Computed values

W5Ta11 (Pm) was studied in r2SCAN+rVV10, where its rigidity modulus equals 67 GPa and its modulus of elasticity in tension equals 184 GPa.
Within LAK, Zn4Si2O7(OH)2·H2O (Imm2) is found to have a volume of 11.7 Å3/atom. Experimentally, Zn4Si2O7(OH)2·H2O (Imm2) has a volume of 11.53 Å³/atom (diffraction).
zinc-blende BiGa (F-43m) was studied in r2SCAN+rVV10, where its D_calc equals 7.34 g/cm^3, its cohesive energy (E_coh) equals 2.78 eV/atom and its electronic density of states at the Fermi level N(E_F) equals 0.051 per eV per atom.
Within DFT-HSE06, NaHgMnCl6 (C2/c) is found to have a calculated direct band gap of 2.06 eV and a calculated band gap with SOC of 1.99 eV.
Within DFT-r2SCAN, beta-VAgO3 (Cm) (remark: signs depend on the cell's orientation) is found to have a piezoelectric constant e31 of 0.00 C/m², a piezoelectric constant e32 of 0.02 C/m², a piezoelectric constant e33 of -0.06 C/m² and a piezoelectric constant e35 of 0.01 C/m².
Within DFT-HSE06, ThRaN2 (P63/mmc) is found to have a calculated E_gap of 1.23 eV.
A substitutional Pm impurity at the Ag site (Pm_{Ag}) in chalcopyrite GaAgTe2 (in the growth that favours it most) was studied in r2SCAN+rVV10 with HSE06 band edges (remark: further charges may be stable), where its midgap formation energy equals 2.43 eV.
FeCoIr4 (Cmc21) was studied in DFT-r2SCAN, where its density of states at the Fermi level with spin-orbit coupling equals 0.90 per eV per atom and its cohesion energy calculated with SO coupling equals 5.82 eV/atom.
BiSbO3 (Pna21) was studied in DFT-PBEsol, where its lowest q = 0 optical phonon frequency ν_opt (minus sign if imaginary) equals 33.25 cm^-1, its average ε_∞ equals 5.700 and its orientationally averaged refractive index in the long-wavelength limit equals 2.388.
Within DFT-r2SCAN, AlTi5Ge3 (P63/mcm) is found to have a g(E_F) of 0.66 per eV per atom.
MnSO3 (P21/c) was studied in r2SCAN+U, where its net magnetic moment μ equals 0.00 μB/atom.
Within DFT-r2SCAN, PdSrGeO5 (C2/c) is found to have a magnitude of the Ge quadrupole coupling constant of 12.4 MHz and a highest zero-field quadrupole resonance frequency of the Ge nuclei of 2.07 MHz.
BePb4S4Te (I4/m) was studied in MACE-MPA-0 (machine-learned potential), where its heat of formation equals -0.37 eV/atom.
Si (110) with an Y3Si5 overlayer, with segregated Ge was studied in r2SCAN with HSE06 band edges (remark: this method failed its lab check), where its Schottky barrier Φ_n equals 0.42 eV and its Schottky barrier Φ_p equals 0.70 eV.
Within HSEsol, a substitutional Se impurity at the S site (Se_{S}) (site 5 of 8) in WNb2TaS8 (R3m) (1 in 24) is found to have a density of states within about 0.4 eV of the Fermi energy of 0.441 states/eV per atom.
Within DFT-r2SCAN, Au4MgGe (C2/c) is found to have a heat of formation of -0.18 eV/atom.
Within DFT-r2SCAN, Ba2La3Sn4 (P21/c) is found to have a volume of 36.5 Å3/atom.
Within DFT-HSE06, BiO2 (P42/mnm) is found to have a calculated band gap with SOC of 0.00 eV. As measured, BiO2 (C2/c) has an optical gap of 2.0 eV (at an unstated temperature).
Within DFT-r2SCAN, SrBi2HfO6 (R3) is found to have a conduction-band Fröhlich electron–phonon coupling constant of 2.95, a binding energy of the electron polaron of 168 meV, a Fröhlich α (holes) of 6.35 and an average LO phonon energy of 55 meV.
Hole carriers in PdRb2CsF5 (P4/mbm) was studied in r2SCAN + spin-orbit coupling (remark: The holes are so heavy that they may hop rather than move in bands, which the calculation assumes), where its Seebeck coefficient S at T = 300 K and doping concentration 1e+18 cm⁻³ equals 826 uV/K, its Seebeck coefficient S at T = 300 K and doping concentration 1e+19 cm⁻³ equals 628 uV/K, its Seebeck coefficient S at T = 300 K and doping concentration 1e+20 cm⁻³ equals 429 uV/K and its Seebeck coefficient S at T = 300 K and doping concentration 1e+21 cm⁻³ equals 228 uV/K.
Fe14VGe (Cmmm) was studied in DFT-r2SCAN, where its g(E_F) equals 0.56 per eV per atom.
Within HSE06 + spin-orbit coupling, hole carriers in x-Ca2SiO4 (P21/c) (remark: The holes are so heavy that they may hop rather than move in bands, which the calculation assumes) is found to have a Seebeck coefficient S at T = 900 K and doping concentration 1e+18 cm⁻³ of 846 uV/K, a Seebeck coefficient S at T = 900 K and doping concentration 1e+19 cm⁻³ of 648 uV/K, a Seebeck coefficient S at T = 900 K and doping concentration 1e+20 cm⁻³ of 450 uV/K and a Seebeck coefficient S at T = 900 K and doping concentration 1e+21 cm⁻³ of 251 uV/K.
Within DFT-r2SCAN, GaCu (C2/m) is found to have an electric field gradient (EFG) V_zz at copper nuclei of -2.23 ×10²¹ V/m², a η of the EFG at Cu of 0.82, a magnitude of the Cu quadrupole coupling constant of 11.9 MHz, a highest zero-field quadrupole resonance frequency of the Cu nuclei of 6.56 MHz, an electric field gradient (EFG) V_zz at gallium nuclei of 5.43 ×10²¹ V/m² and a η of the EFG at Ga of 0.49.
Within DFT (LDA), GaGeTe (C2/m) (+1.5% uniaxial strain along [100]) is found to have a calculated E_gap of 0.00 eV.